DFT results

Zr₃Fe₈Sn in P4̄m2 by r²SCAN → v_F (rms) 2.58 10⁵ m/s, difference in squared plasma frequency (majority spin minus minority spin) 0.7 eV²
Li₄I₃Cl in Pm3̄m by GGA-PBEsol → direction-averaged optical dielectric constant 3.983, isotropically averaged refractive index n(λ → ∞) 1.996, optical anisotropy Δn (n_e − n_o) 0.000
LiMgPdSb in F4̄3m by GGA-PBEsol (remark: without LO-TO splitting) → highest optical phonon frequency at Γ 328 cm⁻¹
ceria (CeO2) in Fm-3m, +2% biaxial strain in the (001) plane, other dimensions held by GGA-PBEsol (remark: without LO-TO splitting) → highest optical phonon frequency at Γ 427 cm⁻¹; vs expt.: unstrained CeO2 (cubic fluorite, Fm-3m): highest zone-centre phonon = 464 cm⁻¹ (ceramic, 300 K, Raman scattering)
Hf₂N₂IBr, two-dimensional (2D) nanosheet, parallel bilayer, I-on-Hf stacking by PET-MAD-S 1.6+D3(BJ) (machine-learned potential) → bilayer binding energy 0.328 J/m2
K2CuSbCl6 in Fm-3m by r²SCAN+rVV10, averaged at 300 K → ⟨m_h*⟩ 0.42 m_e
Rb₂BaAs₂ in R3m by HSE06 → magnetization M 0.0 μB per atom
MgGeN2 in P3m1, (11-20) surface, 8.0 Å film by HSE06@PBE → calculated band gap E_g 2.1 eV; vs expt.: MgGeN2 (Pna21): band gap = 4.28 eV (film, optical transmittance)
orthorhombic tridymite (SiO₂) in C222₁, (110) face, film thickness 13.1 Å by GGA-PBE → calculated band gap E_g 2.1 eV; vs expt.: bulk SiO2 (phase not stated): band gap = 9.0 eV (300 K)
TlAlSe₂ in I4̄m2 by HSEsol → E_f -0.8 eV/atom
Mn₁₂F₂₃ in P1 by r²SCAN+U+rVV10 → density ρ 4.04 g/cm3, formation energy ΔE_cp relative to the most competing phases 46 meV/atom
Bi₂O₂Se in I4/mmm, (001) in-plane biaxial strain of +1.5% by GGA-PBEsol → wavenumber of the lowest-lying optical phonon at the Brillouin zone centre (negative if imaginary) 28.81 cm⁻¹, orientation-averaged phonon thermal conductivity at 300 K 1.613 W/(m K), lattice thermal conductivity perpendicular to the c axis at 300 K 1.927 W/(m K), c-axis component of the lattice thermal conductivity tensor at 300 K 0.985 W/(m K), κ_l,avg (300 K, no isotope scattering) 1.618 W/(m K); vs expt.: unstrained Bi2O2Se (I4/mmm): thermal conductivity = 1 W/(m K) (polycrystal, 295 K, measured total); unstrained Bi2O2Se (I4/mmm): thermal conductivity = 1.74 W/(m K) (single crystal, in the basal plane, 300 K, frequency-domain thermoreflectance), thermal conductivity = 0.92 W/(m K) (single crystal, along c, 300 K, frequency-domain thermoreflectance)